DFT results

Be2CdZnSe4 in R3m, rhombohedral / PET-MAD-S 1.6 (machine-learned potential) / volume per atom: 21 Å^3/atom
SiGe4C3 in I-42m, tetragonal, +4.5% biaxial strain parallel to (100) / SCAN+rVV10 / volume per atom: 15 Å^3/atom
ScCuIn in P63/mmc, hexagonal / HSE / volume per atom: 19 Å^3/atom
Eu5Pd2 in C2/c, monoclinic / r²SCAN / volume per atom: 32 Å^3/atom
RbPBr6 in C2/m, monoclinic / PET-MAD-S 1.6 (machine-learned potential) (remark: doubtful: it relaxed to a cell whose proportions differ from the given one's by over 8%) / volume per atom: 34 Å^3/atom
Rb2ZrI6 in Fm-3m, cubic / r²SCAN / volume per atom: 44 Å^3/atom
SrNbS3 in Pm-3m, cubic / rMS-RPBEl / volume per atom: 23 Å^3/atom
CaBeZr2N4 in Cmcm, orthorhombic / r²SCAN / volume per atom: 12 Å^3/atom
Hf4SnS9Se in P3m1, trigonal, at a pressure of 4 GPa / HSE06+D3 / volume per atom: 21 Å^3/atom
Ti4IrNi3 in R-3m, rhombohedral, -0.8% biaxial strain parallel to (0001) / r²SCAN / volume per atom: 14 Å^3/atom
layered LiFeO2 / r²SCAN+U / volume per atom: 9 Å^3/atom
Cu3BiSe4 in P-43m, cubic / r²SCAN / volume per atom: 23 Å^3/atom
TeO2 in Aea2, orthorhombic / HSE06+D3(BJ) / volume per atom: 14 Å^3/atom; vs measured: TeO2 (P41212): volume 14.70 Å³/atom (diffraction)
FrVS2 in C2/c, monoclinic / r²SCAN+rVV10 / volume per atom: 30 Å^3/atom
Na3LiMo6Se8 in P1 / r²SCAN / volume per atom: 20 Å^3/atom
Ba14Au6N3 in P3m1, trigonal / r²SCAN / volume per atom: 37 Å^3/atom
ScCo3B2 in P6/mmm, hexagonal, +1% [11-20] uniaxial strain / MACE-MPA-0 (machine-learned potential) / volume per atom: 10 Å^3/atom; vs measured: unstrained ScCo3B2 (P6/mmm): volume 10.23 Å³/atom (diffraction)
LiNp4O12 in P-1, triclinic / r²SCAN / volume per atom: 15 Å^3/atom
Ba2MgTe3 in Pnma, orthorhombic / SCAN / volume per atom: 38 Å^3/atom
YZrN2 in P4/mmm, tetragonal / PET-OMat-S (machine-learned potential) / volume per atom: 13 Å^3/atom
LaCoB5O10 in P21/c, monoclinic / r²SCAN+U / volume per atom: 9 Å^3/atom; vs measured: volume 9.59 Å³/atom (diffraction)
Ge3Sc2Se3Te3 in R3m, rhombohedral / r²SCAN+rVV10 / volume per atom: 27 Å^3/atom
LiSrWF8 in I-4, tetragonal / r²SCAN+U / volume per atom: 13 Å^3/atom
KRh2P2 in I4/mmm / GGA-PBEsol / volume per atom: 19 Å^3/atom; vs measured: volume 19.59 Å³/atom (diffraction)